Simulation summary

formula, space group, case, method, remark, result, experiment
monoclinic C12H7Cl3, "Cc, no. 9", -, r2SCAN+rVV10 shifted to the HSE06 gap, -, refractive index at 589 nm (at 4° from a) 1.65; refractive index at 589 nm (nearly perpendicular to the ab plane) 2.05; refractive index at 589 nm (along b) 2.06, -
orthorhombic SrAg2AuIn, "Imm2, no. 44", -, DFT-r2SCAN, -, bulk modulus 63 GPa, -
hexagonal Yb2Fe3O7, "P6_3/mmc, no. 194", (10-10) facet, DFT-r2SCAN, -, surface energy 0.95 J/m², -
SrZnTeO5, C2/c, "(110) surface, ending in SrO over Zn, from the bulk band edges", DFT-r2SCAN, -, surface ionization energy 5.91 eV, -
cubic Pb6SiO8, "F-43m, no. 216", -, DFT-PBEsol, without LO-TO splitting, highest zone-center phonon frequency 819 cm⁻¹, -
monoclinic La3Cu4In7, "C2/m, no. 12", -, DFT-r2SCAN, -, plasma frequency 3.21 eV; rms Fermi velocity 4.51 ×10⁵ m/s; resistivity times mean free path 23.0 ×10⁻¹⁶ Ω m²; lowest plasma frequency 2.49 eV; highest plasma frequency 3.70 eV; resistivity times mean free path along best axis 16.7 ×10⁻¹⁶ Ω m², -
tetragonal Ta4NbGeB2, "I4/mcm, no. 140", -, DFT-r2SCAN, -, volume 14.2 Å³ per atom, -
SiO2(amorphous)/HfO2(largely crystalline) with a layer of 75% Y–25% Ga mixed oxide, -, -, DFT-r2SCAN, a learned potential made the glass, threshold shift -0.229 V; added thickness 2.409 Å; energy per cation from its crystalline oxide 0.007 eV, -
orthorhombic Sc11Cu4Zn9, "Cmmm, no. 65", -, DFT-r2SCAN, -, formation energy -0.35 eV per atom, -
Cd3BeS4, I-42m, Be vacancy, r2SCAN with HSE06 band edges, further charges may be stable, transition level above valence band (+2/0) 0.61 eV; transition level below conduction band (+2/0) 2.09 eV; transition level above valence band (-1/-2) 1.33 eV; transition level below conduction band (-1/-2) 1.38 eV, -
orthorhombic TmNiGa4, "Cmcm, no. 63", -, DFT-r2SCAN, -, formation energy -0.55 eV per atom, -
4Ha-TaSe2, -, "free-standing 2D crystal, 1-layer slab", HSE06+D3(BJ), -, work function 5.57 eV, "TaSe2 (P63/mmc): work function 5.5 eV (film, 4 layers, in-situ ultraviolet photoemission)"
trigonal BaZn2V2O8, "P-3, no. 147", -, DFT-r2SCAN, -, shear modulus 20.1 GPa; Young's modulus 55.3 GPa; Poisson ratio 0.37; density 3.80 g/cm³; hydrostatic bulk modulus 72.2 GPa; universal anisotropy index 0.47, -
scheelite-type NH4ReO4, I41/a, -, r2SCAN+rVV10, -, quadrupole coupling size (H) 0.195 MHz; highest NQR line (H) 0.147 MHz; field gradient Vzz (Re) 2.10 ×10²¹ V/m²; field gradient's asymmetry (Re) 0.00; quadrupole coupling size (Re) 98.7 MHz; highest NQR line (Re) 29.6 MHz, "quadrupole coupling 110.62 MHz (for Re, for ¹⁸⁷Re, and dependent on temperature, at 291.8 K, by nuclear quadrupole and magnetic resonance, on a powder)"
orthorhombic Bi2Se3, "Pnma, no. 62", -, DFT-r2SCAN, -, net magnetic moment 0.00 μB per atom, -
orthorhombic Mg2Pt3Al5, "Cmc2_1, no. 36", -, DFT-r2SCAN, -, mean Bader charge (Mg) 1.62 e; mean Bader charge (Pt) -3.90 e; mean Bader charge (Al) 1.69 e, -